HSE06 run on trithorium tetranitride (space group R-3m, no. 166) finished: calculated band gap = 2.39 eV; vs expt.: band gap 1.7 eV
r²SCAN run on ScPt4Ga intermetallic (space group P4/mmm, no. 123) finished: calculated band gap = 0.00 eV
HSE06 run on TiSiO4 (space group F-43m) finished: calculated band gap = 5.52 eV
r2SCAN+D4 run on RhAsTe (space group P2_13, no. 198) finished: calculated band gap = 0.72 eV
PBE run on L21 ZrCu2Al finished: calculated band gap = 0.00 eV
an optimally tuned hybrid with spin-orbit coupling run on thallium tetrachlorozincate (space group I-42m, no. 121) finished: calculated band gap = 3.86 eV
PBE0 run on yttrium scandium aluminum nitride (YSc2AlN4) (space group Cmmm, no. 65) finished: calculated band gap = 1.96 eV
PBEsol run on copper silver oxide (CuAgO) (space group Cmme, no. 67) finished: calculated band gap = 0.27 eV
DD-r2SCANH run on Si4O7(OH)2 (space group P2_1, no. 4) finished: calculated band gap = 10.56 eV
WC run on NaPCO (space group R3m) finished: calculated band gap = 2.52 eV
GW (G₀W₀@PBE) run on 3C-carborundum (space group F-43m, no. 216), +2% axial strain in the [110] direction finished: calculated band gap = 2.02 eV; vs expt.: unstrained SiC (cubic, F-43m): band gap 2.42 eV
r2SCAN+rVV10 run on K3Tl3Pb2 intermetallic (space group R-3m, no. 166) finished: calculated band gap = 0.00 eV
r²SCAN run on lithium magnesium silicide (Li2MgSi) (space group P6_3/mmc, no. 194) finished: calculated band gap = 0.00 eV
HSE06@PBE run on LiPGeO4 (space group I-4, no. 82) finished: calculated band gap = 4.15 eV
LAK run on InAlPSb (space group P3m1, no. 156), cell parameters taken from GaAlPSb (remark: doubtful: the gap is so narrow that the bands may be crossed or inverted) finished: calculated band gap = 0.13 eV
HSE06 run on LuIr2Te4I3 (space group P-1) finished: calculated band gap = 1.02 eV